Experimental results

formula	cell volume (experimental)
Ba3MgTa2O9 (P-3m1, 15 atoms per cell, diffraction)	204.8 Å³, or 13.65 Å³ per atom
BaY2CoO5 (Pnma, 36 atoms per cell, diffraction)	496.1 Å³, or 13.78 Å³ per atom
CeVO4 (I41/amd, 24 atoms per cell, diffraction)	355.8 Å³, or 14.83 Å³ per atom
CaV3O7 (Pnma, 44 atoms per cell, 150 K, diffraction)	571.3 Å³, or 12.98 Å³ per atom